First-principles data

1T-titanium disulphide by PBE+D3 => volume 18.0 Å³/atom; vs measured: volume = 18.96 Å³/atom (diffraction)
RhMoZrHf [P4mm, #99] by r2SCAN meta-GGA => nearest neighbours (Hf–Rh) 2.84 Å, nearest neighbours (Hf–Mo) 2.85 Å, nearest neighbours (Zr–Mo) 2.85 Å